First-principles data

HSE06 with spin-orbit coupling gives Mg3PbO in Pm-3m an energy gap Eg from HSE06 with spin-orbit interaction of 0.00 eV and a signed inversion gap at the HSE06 level (positive if normal, negative if inverted) of -0.75 eV.

r²SCAN+U predicts that Mn3O4 in I41/amd has a theoretical band gap of 1.44 eV.

DFT-PBE predicts that NaMgSb in No. 129 (remark: doubtful) has a static k value of 17.7.

DFT-r2SCAN predicts that CsLuTe2 in No. 194 has a magnetic moment per atom of 0.00 Bohr magnetons per atom.

PW91 gives cubic perovskite potassium zinc trifluoride (at 3 GPa) an average volume per atom of 13.3 Å³/atom. Experimentally, KZnF3 (Pm-3m) at ambient pressure has a volume of 13.29 Å³/atom (diffraction).

DFT-r2SCAN gives NaSrCo2F7 in Imma a max. atomic moment of 2.61 Bohr magnetons, a magnetic polarization J of 0.00 T and an E(lowest non-FM order) − E(FM) of -40 meV per magnetic atom.

r²SCAN+rVV10 gives YGaBr in No. 164 an interlayer sliding barrier of 1.32 meV/Å^2.

DFT-PBEsol gives the (11-20) surface of hexagonal cadmium(II) telluride (6.9 Å film) a theoretical band gap of 1.85 eV. Experiment gives CdTe (P63mc) a band gap of 1.47 eV (film, UV-Vis absorption).